DFT results

WC run on GaInTi2 in P4/mmm finished: V/N = 17 A^3/atom
DFT-r2SCAN run on Ni3Pt12Zn in P4/mmm finished: V/N = 14 A^3/atom
DFT-r2SCAN run on NiPtSn2Zn3 in P6_3/mmc finished: V/N = 17 A^3/atom
MS-B86bl run on AuP2Zr in P4/nmm finished: V/N = 17 A^3/atom
DFT-PBEsol run on Ag2AuRbS2 in C2/m, -1.6% (010) biaxial strain finished: V/N = 27 A^3/atom
DFT-r2SCAN run on Co3V2Zn in P4/mmm finished: V/N = 12 A^3/atom
PET-OMat-S (machine-learned potential) run on CuIrMoW in Pmm2, uniaxial [010] strain of +1% finished: V/N = 15 A^3/atom
PBE0 run on HfLu4O8 in Cmc2_1 finished: V/N = 15 A^3/atom
r2SCAN+rVV10 run on AgCdGaTe3 in C2221 finished: V/N = 32 A^3/atom
r2SCAN+rVV10 run on AuFr5H4 in Immm finished: V/N = 36 A^3/atom
r2SCAN+D3(BJ) run on GeH2Br2 in C2/c finished: V/N = 22 A^3/atom
r2SCAN+U run on CoLa5O16Re3 in P-1 finished: V/N = 13 A^3/atom [lab value: volume 12.95 Å³/atom (diffraction)]
rVV10 run on TeI4 in I41/amd finished: V/N = 42 A^3/atom
DFT-r2SCAN run on MgNa2NpS4 in P2/m finished: V/N = 22 A^3/atom
CHGNet 0.3.0 (machine-learned potential) run on molybdenum in I4/mmm finished: V/N = 16 A^3/atom [lab value: Mo (Im-3m): volume 15.58 Å³/atom (diffraction)]
PET-OMAD-S (machine-learned potential) run on BiIn6SbTe4 in C2/m finished: V/N = 29 A^3/atom
DFT-r2SCAN run on Co4Fe3Ge in P4/mmm finished: V/N = 12 A^3/atom
PET-MAD-S 1.6 (machine-learned potential) run on cubic antiperovskite Ba3OSn, -1.5% (001) biaxial strain finished: V/N = 32 A^3/atom [lab value: unstrained Ba3OSn (Pm-3m): volume 32.34 Å³/atom (diffraction)]
DFT-r2SCAN run on AlNi8Si2 in Immm finished: V/N = 11 A^3/atom
MACE-MPA-0 (machine-learned potential) run on CaMg2Te3 in Immm finished: V/N = 29 A^3/atom
r2SCAN+rVV10 run on MoTlOCl4 in C2, +0.75% biaxial strain in the (100) plane finished: V/N = 24 A^3/atom
DFT-PBEsol run on Sr2IrZn in P21/m finished: V/N = 27 A^3/atom
DFT-r2SCAN run on Y3BiO6 in Ia-3 finished: V/N = 15 A^3/atom
DFT-PBEsol run on Al3Ga2InN6 in P3m1, -0.75% (0001) biaxial strain finished: V/N = 11 A^3/atom
r2SCAN+rVV10 run on C14H11ClN2O in P-1 finished: V/N = 10 A^3/atom
DFT-PBEsol run on AlGa3Mn4Nb4Ru4 in P-43m finished: V/N = 14 A^3/atom
DFT-r2SCAN run on Ir3Zn in I4/mmm finished: V/N = 14 A^3/atom
CHGNet 0.3.0 (machine-learned potential) run on Fe5Mn in F-43m, under 5 GPa finished: V/N = 11 A^3/atom
DFT-PBEsol run on C3Cd2MgN6 in C2/m finished: V/N = 12 A^3/atom
DFT (LDA) run on HfSn2Te8Zr in I-4m2 finished: V/N = 34 A^3/atom
r2SCAN+D3(BJ) run on AsSc5Te4 in Immm finished: V/N = 24 A^3/atom
PET-OMAD-S (machine-learned potential) run on AlNbTa in P6_3/mmc finished: V/N = 17 A^3/atom